Calculations on CsRbH2Br4 (I422) with WC yield an elastic constant C33 of 15.90 GPa, an elastic constant C44 of 5.14 GPa, a polycrystalline Poisson's ratio ν (Hill average) of 0.286, a v_L (polycrystal) of 2.323 km s⁻¹, a transverse sound velocity v_t of the polycrystalline aggregate of 1.271 km s⁻¹ and an elastic-constant Debye temperature T_D of 132.4 K.
With vdW-DF2, we obtain for Sr(NO3)2 (Pa-3) an elastic constant C33 of 43.2 GPa, an elastic constant C44 of 16.4 GPa and an elastic constant C66 of 16.4 GPa. Experimentally, it has a C44 of 15.84 GPa (298 K).